Simulation summary

compound & symmetry & case & theory & result & observed \\
\hline
Ga₃AlN₄ & R3m, No. 160 & - & DFT-HSE06 & calculated smallest direct gap 3.441 eV & Ga3AlN4 (alloy, P63mc): band gap 3.95 eV (film, 106 nm, 300 K, spectroscopic ellipsometry) \\
Sr₃LaAl₈ & R3m, No. 160 & - & DFT-r2SCAN & interband ε2 (3 eV) 13; interband ε2 (5 eV) 5.8 & - \\
Se₂S & C2, No. 5 & - & r²SCAN and r²SCAN+rVV10 & refractive indices for light polarised (along b) 2.489; refractive indices for light polarised (along a) 2.678; refractive indices for light polarised (along c) 3.341 & - \\
Ag3VS4 & Pmn21 & - & DFT-r2SCAN & mean Bader basin volume (Ag) 21.3 Å³; mean Bader basin volume (V) 10.0 Å³; mean Bader basin volume (S) 25.7 Å³ & - \\
LiTlO & R3̄m, No. 166 & - & r²SCAN+rVV10 shifted to the HSE06 gap & refractive index at 589 nm (across c) 3.39; refractive index at 589 nm (along c) 2.92 & - \\
BeHg₃SeTe₃ & Amm2, No. 38 & under 1 GPa & TASK & median energy of the optical transitions 3.759 eV & - \\
RbMgAlSb₂ & C2/m, No. 12 & - & DFT-HSE06 & calculated least direct gap 1.39 eV; calculated band gap with spin-orbit coupling 1.15 eV; calculated least direct gap with spin-orbit coupling 1.22 eV & - \\
Fe₇Pd & Im3̄m, No. 229 & - & WC & net moment 2.32 μB/atom & - \\